Crystal & Symmetry & System & observed & Theory & Remark & Result \\
\hline
Ti3ZrN4 & P-6m2 & - & - & DFT-PBEsol & - & density of states within about 0.2 eV of the Fermi level 0.325 states/eV per atom \\
nickel monoaluminide & P-6m2 & - & NiAl (B2, Pm-3m): shear modulus = 71.5 GPa (298 K), Young's modulus = 206 GPa & DFT-PBEsol & - & density of states within about 0.2 eV of the Fermi level 0.374 states/eV per atom; mean Fermi velocity 6.292 10⁵ m/s; shear modulus (Hill average) 77.19 GPa; Young's modulus (Hill average) 199.0 GPa; elastic constant C11 223.7 GPa; elastic constant C12 112.8 GPa \\
SnGe3 & R3m & -1% biaxial strain in the (11-20) plane & - & DFT-PBEsol & - & density of states within about 0.2 eV of the Fermi level 0.063 states/eV per atom; energy relative to the unstrained cell 2.117 meV/atom; mean in-plane stress, positive in tension -1.262 GPa \\
face-centered cubic palladium & - & (001)-plane biaxial strain: +1.5% & unstrained Pd (Fm-3m): plasma energy = 6.5 eV (crystalline, Drude range up to 0.16 eV, damping 0.16 eV, optical), plasma energy = 5.5 eV, plasma energy = 5.46 eV (Drude fit by eye to infrared optical constants) & DFT-PBEsol & - & density of states within about 0.2 eV of the Fermi level 2.124 states/eV per atom; mean Fermi velocity 2.977 10⁵ m/s; Drude plasma energy (mean over directions) 7.479 eV; Drude plasma energy (in the basal plane) 7.487 eV; Drude plasma energy (along c) 7.462 eV; resistivity times mean free path, ρλ (mean over directions) 4.057 10⁻¹⁶ Ω m² \\
GaBNP & P3m1 & - & - & DFT (LDA) & - & density of states within about 0.2 eV of the Fermi level 0.167 states/eV per atom; mean Fermi velocity 11.56 10⁵ m/s \\
LuNiC2 & Amm2 & with the lattice vectors of LaNiC2 & - & DFT-PBE & - & density of states within about 0.2 eV of the Fermi level 0.286 states/eV per atom; mean Fermi velocity 4.256 10⁵ m/s \\
Sn5Bi3 & R3m & - & - & DFT-PBE & - & density of states within about 0.2 eV of the Fermi level 0.507 states/eV per atom \\
niobium(IV) sulfide & - & nanosheet & - & r2SCAN+rVV10 & - & density of states within about 0.2 eV of the Fermi level 0.925 states/eV per atom \\
IrCoNiSi6 & I4mm & (100) slab, 3.8 Å thick & - & DFT-PBE & - & density of states within about 0.2 eV of the Fermi level 0.405 states/eV per atom \\
Sc2BGe2 & I4/mmm & - & - & DFT-PBEsol & - & density of states within about 0.2 eV of the Fermi level 0.568 states/eV per atom \\
PdAuSiSb & P3m1 & - & - & DFT-r2SCAN & - & density of states within about 0.2 eV of the Fermi level 0.383 states/eV per atom; mean Fermi velocity 8.625 10⁵ m/s \\
RuMo & R-3m & - & - & DFT-PBEsol & - & density of states within about 0.2 eV of the Fermi level 0.996 states/eV per atom; mean Fermi velocity 5.700 10⁵ m/s \\
L1₂-ordered Pt3Ag & - & - & - & DFT-r2SCAN & doubtful & density of states within about 0.2 eV of the Fermi level 0.875 states/eV per atom \\
LaAlGe & I41md & - & - & PBE+D3(BJ) & doubtful & density of states within about 0.2 eV of the Fermi level 0.189 states/eV per atom \\
CrB-type niobium monoboride & - & - & - & DFT-r2SCAN & - & density of states within about 0.2 eV of the Fermi level 0.224 states/eV per atom; mean Fermi velocity 6.151 10⁵ m/s; Drude plasma energy (mean over directions) 4.915 eV; resistivity times mean free path, ρλ (mean over directions) 14.24 10⁻¹⁶ Ω m² \\
NiB & Cmcm & at 9 GPa & - & DFT-PBEsol & - & density of states within about 0.2 eV of the Fermi level 0.271 states/eV per atom; mean Fermi velocity 4.937 10⁵ m/s; Drude plasma energy (mean over directions) 5.034 eV; resistivity times mean free path, ρλ (mean over directions) 10.75 10⁻¹⁶ Ω m² \\
vanadium(II) selenide & P6_3/mmc & - & - & DFT-PBE & not the ground state & density of states within about 0.2 eV of the Fermi level 0.745 states/eV per atom; spin polarisation near the Fermi level 51.21 %; largest spin moment on one atom 2.013 μB \\
α-calcium metal & - & (001)-plane biaxial strain: -1.5% & - & DFT-r2SCAN & - & density of states within about 0.2 eV of the Fermi level 1.173 states/eV per atom; mean Fermi velocity 4.555 10⁵ m/s; Drude plasma energy (mean over directions) 4.584 eV; Drude plasma energy (in the basal plane) 4.613 eV; Drude plasma energy (along c) 4.527 eV; resistivity times mean free path, ρλ (mean over directions) 12.80 10⁻¹⁶ Ω m² \\
Co2P & Fm-3m & - & - & DFT-PBE & - & density of states within about 0.2 eV of the Fermi level 0.548 states/eV per atom; mean Fermi velocity 4.712 10⁵ m/s \\
WMoN & I-4m2 & on the lattice of TiMoN & - & DFT-PBE & - & density of states within about 0.2 eV of the Fermi level 0.635 states/eV per atom \\
D022 niobium trialuminide & I4/mmm & -1% uniaxial strain parallel to [110] & - & DFT-PBEsol & - & density of states within about 0.2 eV of the Fermi level 0.132 states/eV per atom; Drude plasma energy (mean over directions) 1.704 eV; resistivity times mean free path, ρλ (mean over directions) 68.50 10⁻¹⁶ Ω m²; energy relative to the unstrained cell 1.565 meV/atom; uniaxial stress, positive in tension -3.258 GPa \\
β′-AuZn & - & uniaxial [111] strain of +1%, laterally clamped & - & PBE+D3 & - & density of states within about 0.2 eV of the Fermi level 0.239 states/eV per atom; mean Fermi velocity 15.19 10⁵ m/s; Drude plasma energy (mean over directions) 9.379 eV; Drude plasma energy (in the basal plane) 9.353 eV; Drude plasma energy (along c) 9.431 eV; resistivity times mean free path, ρλ (mean over directions) 8.284 10⁻¹⁶ Ω m² \\
L12 trinickel silicide & - & - & - & LDA+SOC & doubtful: the average over energy may be far from the value at the Fermi level itself, and can even change the other way & density of states within about 0.2 eV of the Fermi level 0.553 states/eV per atom \\
dimagnesium germanide & I4/mcm & - & - & DFT-PBE & - & density of states within about 0.2 eV of the Fermi level 0.394 states/eV per atom \\